With HSE06, we obtain for Cs₂MoSe₄ [Pnma] a computed least direct gap of 1.85 eV and a computed band gap with spin-orbit coupling of 1.82 eV.
Calculations on RbLi₃Se₂ [C2/m] with HSE06 yield a computed least direct gap of 3.52 eV and a computed band gap with spin-orbit coupling of 3.46 eV.
Calculations on Ag₂InAlTe₄ [I4̄] with r²SCAN+rVV10 yield a computed least direct gap of 1.09 eV and a computed band gap with spin-orbit coupling of 0.91 eV.
With HSE06+D3, we obtain for MgIn2Te2Se2 [P-3m1] a computed least direct gap of 2.14 eV, a computed band gap with spin-orbit coupling of 1.84 eV, a density of 5.41 g/cm³ and an energy above competing phases of 16 meV/atom.
With SCAN, we obtain for CaZnOS (calcium zinc oxysulfide) [P6₃mc] a computed least direct gap of 3.38 eV. In the lab, it shows a band gap of 3.7 eV (experimental value quoted from Sambrook et al. 2007).
Calculations on BaCu(PO₄)F [P2₁2₁2₁] with HSE06 yield a computed least direct gap of 3.99 eV.
Calculations on Ca₂Bi₂Te₅ [P3̄m1] with HSE06 yield a computed least direct gap of 1.31 eV and a computed band gap with spin-orbit coupling of 0.21 eV.
Calculations on luzonite-type InGa₃N₄ with HSE06 yield a computed least direct gap of 2.14 eV. Experimentally, InGa3N4 (alloy, P63mc) has a band gap of 2.55 eV (film, 105 nm, 295 K, optical transmission).
Calculations on Bi2Se3 [P21/m] with HSE06 yield a computed least direct gap of 1.46 eV, a computed band gap with spin-orbit coupling of 0.69 eV and a computed least direct gap with spin-orbit coupling of 0.78 eV. As measured, Bi2Se3 (tetradymite, R-3m) has a band gap of 0.27 eV (298 K). As measured, Bi2Se3 (trigonal layered, R-3m) has a band gap of 0.2 eV (optical measurement).
With HSE06, we obtain for RaMnF₆ [R3̄m] a computed least direct gap of 5.36 eV and a computed band gap with spin-orbit coupling of 5.36 eV.
With r2SCAN, we obtain for NaTbSi2O6 [P21/c] (remark: 4f levels left out) a computed least direct gap of 5.42 eV.
Calculations on tetragonal CsPb₂Br₅ (on the r2SCAN+rVV10 structure) with TASK yield a computed least direct gap of 4.48 eV.
With HSE06+D3, we obtain for zinc blende magnesium telluride a computed least direct gap of 3.52 eV, a computed band gap with spin-orbit coupling of 3.20 eV, a density of 3.93 g/cm³ and an energy above competing phases of 68 meV/atom. In the lab, it shows a band gap of 3.6 eV and a band gap of 3.4 eV (zincblende, direct, low temperature). In the lab, MgTe (wurtzite, P63mc) shows a density of 3.85 g/cm³.
With r²SCAN+rVV10, we obtain for KInSe₂ [I4̄2d] a computed least direct gap of 1.79 eV. As measured, KInSe2 (C2/c) has an optical gap of 2.71 eV (at an unstated temperature, from a Tauc plot of absorption, on a film).
With HSE06, we obtain for Sr₂Sb₃ [P2₁/c] a computed least direct gap of 0.65 eV, a computed band gap with spin-orbit coupling of 0.44 eV and a computed least direct gap with spin-orbit coupling of 0.63 eV.
With HSE06, we obtain for Ca₂YbSbBr₃ [P4/mmm] a computed least direct gap of 1.85 eV, a computed band gap with spin-orbit coupling of 1.57 eV and a computed least direct gap with spin-orbit coupling of 1.57 eV.